First-principles data

ZnCd4O5 (I4) by GW (G0W0@HSE06) -> computed minimum direct band gap 2.61 eV, quasiparticle renormalization factor Z at the VBM 0.77, Z(CBM) 0.84, computed minimum direct band gap with spin-orbit coupling 2.61 eV; vs experimental value: Cd0.8Zn0.2O (alloy, Fm-3m): optical gap 2.52 eV (film, Optical gap)
Rb2HfBr2Cl4 (I4/mmm) by HSE06 -> computed minimum direct band gap 4.80 eV, computed electronic band gap Eg with SOC included 4.61 eV, computed minimum direct band gap with spin-orbit coupling 4.61 eV
SnSc2Se4 (C2/m) by HSE06 -> computed minimum direct band gap 1.37 eV, computed electronic band gap Eg with SOC included 0.59 eV, computed minimum direct band gap with spin-orbit coupling 1.34 eV
RbOH·H2O (P21/c) by HSE06 -> computed minimum direct band gap 6.08 eV, computed electronic band gap Eg with SOC included 6.05 eV
Bi2MgO5 (P21/c) by HSE06 -> computed minimum direct band gap 2.25 eV, computed electronic band gap Eg with SOC included 2.04 eV, computed minimum direct band gap with spin-orbit coupling 2.24 eV
CaSr3Se4 (P4/mmm) by HSE06 -> computed minimum direct band gap 3.02 eV, computed electronic band gap Eg with SOC included 2.88 eV, computed minimum direct band gap with spin-orbit coupling 2.88 eV
EuMg2FeH8 (P-3m1) by HSE06 -> computed minimum direct band gap 2.07 eV
Er2Ba3P4S16 (Pbcn) by PBE0 (remark: 4f levels left out) -> computed minimum direct band gap 4.21 eV
HgNp(PO4)2 (C2/m) by r2SCAN+U -> computed minimum direct band gap 2.45 eV, computed electronic band gap Eg with SOC included 2.34 eV
Al2Te5 (C2/m) by GW (G0W0@r2SCAN) -> computed minimum direct band gap 2.10 eV, quasiparticle renormalization factor Z at the VBM 0.76, Z(CBM) 0.78, computed electronic band gap Eg with SOC included 1.68 eV, computed minimum direct band gap with spin-orbit coupling 1.86 eV
Sc4Ba3O9 (R-3m) by GW (G0W0@r2SCAN) -> computed minimum direct band gap 5.76 eV, quasiparticle renormalization factor Z at the VBM 0.76, Z(CBM) 0.82, computed electronic band gap Eg with SOC included 5.48 eV, computed minimum direct band gap with spin-orbit coupling 5.76 eV
Rh3InSnS2 (R-3m) by HSE06 -> computed minimum direct band gap 0.43 eV, computed electronic band gap Eg with SOC included 0.23 eV, computed minimum direct band gap with spin-orbit coupling 0.29 eV
Ir2EuBa7O12 (R32) by HSE06 -> computed minimum direct band gap 1.18 eV
C10H9N3O4 (P-1) by r2SCAN+rVV10 -> computed minimum direct band gap 2.41 eV
Cs2NiSiTe4 (C2/c) by HSE06 -> computed minimum direct band gap 1.98 eV, computed electronic band gap Eg with SOC included 1.79 eV
MnZnSe2 (I-42d) by HSE06 -> computed minimum direct band gap 2.95 eV